Calculated properties

| Crystal | Symmetry | System | Functional | Remark | Result | measured |
|---|---|---|---|---|---|---|
| RbScO2 | P63/mmc | - | r²SCAN | - | bulk modulus B_0 106 GPa | - |
| Ni3Pt | P63/mmc | - | r²SCAN | metallic, and in good metals electrons carry most of the heat | B/G ratio 2.57; speed of sound (longitudinal) 4.92 km/s; transverse sound velocity 2.49 km/s; Debye velocity 2.79 km/s; Debye temp. 364 K; κ_L,min 1.1 W/(m·K) | - |
| C4H12Si | Pnma | at 8 gigapascals | HSE06+D3 | - | lattice parameter a 11.53 Å; lattice parameter b 6.902 Å; unit-cell parameter c 5.571 Å; volumetric mass density 1.322 g/cc; average nearest-neighbour interatomic distance 1.127 Å; smallest first-neighbour distance of carbon 1.081 Å | C4H12Si (Pnma): a = 13.131, b = 8.198, c = 6.329 Å (single crystal, 100 K, single-crystal X-ray diffraction, on the paper's own axes) |
| Tl2CuPa2S6 | C2/m | - | HSE | - | theoretical E_g (direct) 0.99 eV | - |
| VTe2 | R3m | on the lattice of TaTe2 | r²SCAN+rVV10 | - | DOS near E_F (about ±0.2 eV) 0.269 states/eV per atom; average electron speed at the Fermi level 2.075 10⁵ m/s; spin polarization near the Fermi level 76.33 %; largest on-site spin moment 1.356 μ_B | - |
| CsNiH3 | P63/mmc | - | r²SCAN | - | net spin moment 0.00 μ_B/atom | - |
| Li3Y2NpS6 | C2/m | - | r²SCAN | - | distance to the convex hull 13 meV atom⁻¹; cohesive energy 4.97 eV atom⁻¹; volumetric mass density 4.16 g/cc; formation energy per atom including spin-orbit coupling -2.028 eV atom⁻¹ | - |
| CoNi2Rh9 | P4/mmm | - | r²SCAN | - | mean atoms-in-molecules (AIM) basin volume for Co 10.0 Å³; mean atoms-in-molecules (AIM) basin volume for Ni 10.4 Å³; mean atoms-in-molecules (AIM) basin volume for Rh 14.2 Å³ | - |
| Na2Pt(OH)6 | P-3 | at 300 K | r²SCAN+rVV10 | - | phonon thermal conductivity along the a axis 3.4 W/(m·K); lattice contribution to the b-axis thermal conductivity 3.4 W/(m·K) | - |
| HfZrMn4 | P63mc | - | r²SCAN | - | E_f -0.18 eV atom⁻¹ | - |
| C10H4AgN2S8 | Pnnm | - | r²SCAN+rVV10 | - | mean Bader charge on silver atoms 0.49 e; mean Bader charge on carbon atoms -0.08 e; mean Bader charge on nitrogen atoms -1.45 e; mean Bader charge on hydrogen atoms 0.14 e; mean Bader charge on sulfur atoms 0.33 e | - |
| IrAsBr2 | P3m1 | - | r²SCAN+rVV10 | - | electron band mass 0.50 m_e | - |
| 1T-niobium diselenide | - | - | optPBE-vdW | - | wavenumber of the lowest-lying optical phonon at the Brillouin zone centre (negative if imaginary) 142.6 cm-1 | - |
| In2TeSe | P-6m2 | neutral missing Se atom (VSe), Se-rich growth conditions | r²SCAN+rVV10 | - | E_f (unrelaxed) 3.20 eV; ΔM_net 0.0 μ_B | - |
| Ca2MgNi4As3 | P-4m2 | - | r²SCAN | - | R at λ = 450 nm 37 %; R at λ = 550 nm 48 %; R at λ = 633 nm 55 %; R at λ = 650 nm 56 % | - |
| Sc4Rh2InGa | R-3m | - | r²SCAN | - | bulk modulus B_0 111 GPa | - |
| strontianite (SrCO3) | Pnma | Li on Sr's site, in the growth that favours it most | r²SCAN with HSE06 band edges | further charges may be stable | formation energy (charge 0, Fermi level at VBM) 1.54 eV; formation energy (charge -1, Fermi level at VBM) 3.39 eV | - |
| TaPd2Ni | P4/mmm | -3.6% equibiaxial strain in (001), other strain components zero | r²SCAN | - | wavenumber of the lowest-lying optical phonon at the Brillouin zone centre (negative if imaginary) 126.9 cm-1 | - |
| CrSO4·3H2O | Cc | - | r²SCAN+U | - | elastic tensor component C46 2.1 GPa | - |
| SrAg2PbS4 | I-42m | - | HISS | doubtful: the cells may differ in a second way, such as a distortion that only some of them made, so their differences needn't come from the stated change | wavenumber of the lowest-lying optical phonon at the Brillouin zone centre (negative if imaginary) 38.47 cm-1 | - |
| tetragonal AlInP2(001) [zincblende (100)]/tetragonal ZnSnP2(100) interface, lattice match 3 | - | - | r²SCAN+rVV10 with HSE06 band edges | not checked against measurements | VBO (film relative to the substrate) -0.35 eV; CBO (film relative to the substrate) 0.12 eV | - |
| Mg2HfZrN4 | P2/m | at 600 K | r²SCAN | - | median mean free path (MFP) of heat-conducting phonons 15 nm; median heat-carrier speed 4.0 km/s; median relaxation time of heat-carrying phonons 3.7 ps | - |
| Zr4Mo2C3 | P3m1 | - | PET-OMat-S (machine-learned potential) | - | wavenumber of the lowest-lying optical phonon at the Brillouin zone centre (negative if imaginary) 35.76 cm-1 | - |
| Fd-3m Si(100) on Fm-3m HoN(100) | - | - | r²SCAN+rVV10 | - | work of separation 1.39 J/m^2; minimum atom–atom distance between film and substrate 1.82 Å; interface dipole 2.09 eV | - |